Computed values

iron trigallide (FeGa3) (space group P42/mnm); r2SCAN+rVV10; enthalpy of formation: -0.11 eV per atom; vs observed: formation enthalpy = -99.2 kJ/mol (powder, 298 K, direct synthesis calorimetry)
Sr4YO4N (space group I4/m); r2SCAN; enthalpy of formation: -2.69 eV per atom
AlAs3O9 (space group Cc); r2SCAN; enthalpy of formation: -1.63 eV per atom
Y0.25In0.75N (space group P63mc), substitutionally disordered alloy; r2SCAN; enthalpy of formation: -0.49 eV per atom
RbCdI2Cl (space group P21/m); r2SCAN+rVV10; enthalpy of formation: -1.32 eV per atom
C18H12F4I2N2 (space group P-1); r2SCAN+rVV10; enthalpy of formation: -0.18 eV per atom
MgCu3O4 (space group Pm-3m); r2SCAN+D3(BJ) (remark: doubtful: it includes the strain energy of another functional's geometry); enthalpy of formation: -1.26 eV per atom
AgRhSe2 (space group R-3m); PBEsol; enthalpy of formation: -0.18 eV per atom
USi3 (space group Pm-3m); vdW-DF2; enthalpy of formation: -0.07 eV per atom; vs observed: formation enthalpy = -31.2 kcal/mol (298 K)
AgAu3C4N4S4 (space group P1); AM05 (remark: doubtful: it includes the strain energy of another functional's geometry); enthalpy of formation: 0.38 eV per atom
Sb2S5 (space group P21212); r2SCAN+rVV10; enthalpy of formation: -0.16 eV per atom
Sr2IrSi (space group Amm2); r2SCAN; enthalpy of formation: -0.56 eV per atom
PuScSn6 (space group P4/mmm); r2SCAN; enthalpy of formation: -0.32 eV per atom
Ca2AgAl6 (space group C2/m); r2SCAN; enthalpy of formation: -0.24 eV per atom
Se8S (space group C2); r2SCAN+rVV10; enthalpy of formation: 0.01 eV per atom
Ca2LaCu2GaO7 (space group P1); r2SCAN; enthalpy of formation: -2.35 eV per atom
MgLaAgAu (space group R3m); N12; enthalpy of formation: -0.44 eV per atom
Ba3Al3N5 (space group P-1); r2SCAN; enthalpy of formation: -1.18 eV per atom
ZrNbC2 (space group R-3m); r2SCAN; enthalpy of formation: -0.84 eV per atom
WMoRuCu (space group Pmm2); PBEsol; enthalpy of formation: 0.15 eV per atom
C17H13BrN4O2S (space group P-1); r2SCAN+rVV10; enthalpy of formation: -0.09 eV per atom
CsGeBiCl6 (space group P312); r2SCAN; enthalpy of formation: -1.33 eV per atom
Mg36RuIr17 (space group P4/mmm); r2SCAN; enthalpy of formation: -0.33 eV per atom
AuInGeSe2S2 (space group C2), SL with (m, n) = (1, 1); r2SCAN (remark: doubtful: it includes the strain energy of another functional's geometry); enthalpy of formation: -0.38 eV per atom
Cu5InSb (space group P4/mmm); r2SCAN; enthalpy of formation: 0.10 eV per atom
Ca8Ni3Pt (space group Pm); PBEsol; enthalpy of formation: -0.25 eV per atom
Sn4Zn2S3Se3 (space group P3m1); PBEsol; enthalpy of formation: -0.38 eV per atom
Ni5SiB (space group P4/nbm); r2SCAN; enthalpy of formation: -0.35 eV per atom
Sc6SiP2Te3 (space group C2/m); r2SCAN; enthalpy of formation: -1.42 eV per atom
CoNiPt2 (space group Pmmm), SL with (m, n) = (4, 4); r2SCAN (remark: doubtful: it includes the strain energy of another functional's geometry); enthalpy of formation: -0.14 eV per atom
Hf2TiNi3PdAs4 (space group Pm); r2SCAN; enthalpy of formation: -0.79 eV per atom
Li5Fe2N4 (space group I222); r2SCAN; enthalpy of formation: -0.48 eV per atom